Simulation summary

compound & symmetry & case & functional & remark & result & measured \\
\hline
LiSn2Se3 & P-3m1 & - & r2SCAN+rVV10 & - & mean atomic volume 23.6 Å3/atom & - \\
tetragonal MnCo₂Pt & I4/mmm & - & r2SCAN meta-GGA & - & ρ 11.63 g/cm3; energy relative to competing phases 225 meV per atom; cohesive energy of the solid 4.75 eV per atom; D(EF) 0.74 per eV per atom & - \\
LiC & Immm & at 4 GPa & DFT (PBEsol) & without LO-TO splitting & highest phonon wavenumber at q = 0 (without LO–TO splitting) 1904 cm-1 & LiC (Immm) at ambient pressure: highest zone-centre phonon 1872 cm⁻¹ (powder, Raman at room temperature) \\
hexagonal ThCuSi & P6₃/mmc & - & r2SCAN meta-GGA & - & heat of formation -0.68 eV per atom & - \\
tetragonal TiIn₂ & I4/mmm & - & r2SCAN meta-GGA & - & mean atomic volume 21.1 Å3/atom & - \\
hexagonal AlWRuC & P6̄m2 & - & DFT (PBEsol) & - & mean atomic volume 12.1 Å3/atom & - \\
NbV & Pm-3m & - & PET-OMAD-S (machine-learned potential) & - & isotropic shear modulus μ (Hill approximation) 13.87 GPa; modulus of elasticity (Hill average) 40.38 GPa; largest normal-mode wavenumber at the simulation cell's Brillouin-zone center 250.2 cm-1; mixing enthalpy (reference states: V and Nb, both in space group Im3̄m) 44.02 meV per atom; Hill-averaged Poisson ratio 0.456 & NbV (alloy, Im-3m): shear modulus 39.7 GPa (Hill average of constants from in-situ neutron diffraction), Young's modulus 109.7 GPa (Hill average of constants from in-situ neutron diffraction), Poisson's ratio 0.381 (Hill average of constants from in-situ neutron diffraction) \\
monoclinic CsSbSe₂ & P2/c & - & WC & - & computed direct gap Eg,dir 1.411 eV & - \\
hexagonal Sc₃Ir₃SiP₂ & P6̄2m & - & r2SCAN meta-GGA & - & mean atomic volume 15.2 Å3/atom & - \\
tetragonal CuPaO₄ & P4/nmm & - & r2SCAN+rVV10 & - & ρ 7.50 g/cm3; energy relative to competing phases 176 meV per atom; cohesive energy of the solid 6.10 eV per atom & - \\
tetragonal SrCuSbF & P4/nmm & - & r2SCAN+rVV10 & - & magnetic moment per atom 0.00 Bohr magnetons per atom & - \\
triclinic Pd₆As₂Se₁₁ & P1 & - & r2SCAN meta-GGA & - & magnetic moment per atom 0.00 Bohr magnetons per atom & - \\
cubic Pt₇Zn & Fm3̄m & - & anisotropic Eliashberg theory in r2SCAN & - & anisotropic Eliashberg Tc (r2SCAN) 0.9 K & - \\
rock-salt BaTe & Fm3̄m & biaxially strained by -1% in the (110) plane & WC & doubtful & electron effective mass m* 0.35 m₀ & - \\
Cs2LiSbS4 & C2 & - & DFT (PBE) & - & ρ 3.13 g/cm3; energy relative to competing phases 0 meV per atom; cohesive energy of the solid 3.16 eV per atom & - \\
rock-salt BaSe & Fm3̄m & -2% [111] uniaxial strain & DFT (PBEsol) & - & frequency of the lowest Γ-point optical mode (negative values denote imaginary frequencies) 107.6 cm-1; average lattice thermal conductivity at 300 K 8.537 W/m·K; κ_lat ⊥ c at 300 K 8.514 W/m·K; c-axis lattice thermal conductivity at 300 K 8.585 W/m·K; Tr(κL)/3 at 300 K with zero isotopic mass variance 8.757 W/m·K & - \\
cubic AlSb & F4̄3m & +0.75% [111] uniaxial strain & DFT (PBEsol) & - & bulk modulus B0 53 GPa & unstrained AlSb (zincblende, F-43m): bulk modulus 58 GPa \\
trigonal SnSSe & P3m1 & free-standing 2D crystal, 2 layers thick & BLYP+D3 & - & cleavage energy Ecl 0.43 J m-2 & - \\
NaZnP & Pnma & - & r2SCAN meta-GGA & - & effective hole mass mh* along the direction of largest mass 0.98 m₀; energy separation between the highest and second-highest valence bands at the VBM k-point 0.04 eV; minimum energy separation to the next conduction band for states near the CBM 0.00 eV; minimum energy spacing between the highest and second-highest valence bands near the band edge 0.01 eV; larger of the average electron and hole effective masses in r2SCAN 0.79 m₀ & - \\
tetragonal Tl₃Co₄F₁₃ & I4/mmm & - & r2SCAN meta-GGA & - & heat of formation -2.09 eV per atom & - \\
monoclinic TeO₂ & P2₁/c & - & optB86b-vdW & - & magnetic moment per atom 0.00 Bohr magnetons per atom & - \\
MgZrN2 & I41/amd & - & DD-r2SCANH with spin-orbit coupling & - & smallest vertical gap relative to the band gap Eg, both from DD-r2SCANH 0.00 eV & - \\
monoclinic Ir₂Se₂BrCl & P2/m & start: r²SCAN & G₀W₀@r2SCAN & - & minimum direct gap from r²SCAN-based G₀W₀ 2.14 eV; ΔEg (direct minus fundamental, G0W0 from r²SCAN) 0.22 eV & - \\
tetragonal GaGe₃Si₆ & I4̄m2 & spin-paired calculation & r2SCAN meta-GGA & - & computed Eg 0.00 eV & - \\
rhombohedral Sn₂NbS₂ & R3m & - & DFT-LDA & - & computed Eg 0.00 eV & - \\
cubic HgGa₂O₄ & Fd3̄m & - & r2SCAN+rVV10 & - & magnetic moment per atom 0.00 Bohr magnetons per atom & - \\
Ra3(O2)F4 & C2/m & - & r2SCAN+rVV10 & - & magnetic moment per atom 0.00 Bohr magnetons per atom & - \\
monoclinic NaLaSi₂O₆ & C2/c & - & r2SCAN meta-GGA & - & heat of formation -3.09 eV per atom & - \\
trigonal LuAgTe₂ & P3m1 & - & r2SCAN+rVV10 & - & heat of formation -0.97 eV per atom & - \\
cubic LiLuRhPt & F4̄3m & - & r2SCAN meta-GGA & - & heat of formation -0.80 eV per atom & - \\
trigonal PtP₂H₂ & P3̄m1 & - & r2SCAN+rVV10 & - & ρ 6.37 g/cm3; cohesive energy of the solid 3.80 eV per atom & - \\
tetragonal beta-Bi₂O₃ & - & - & DFT (PBE) & - & magnetic moment per atom 0.00 Bohr magnetons per atom & - \\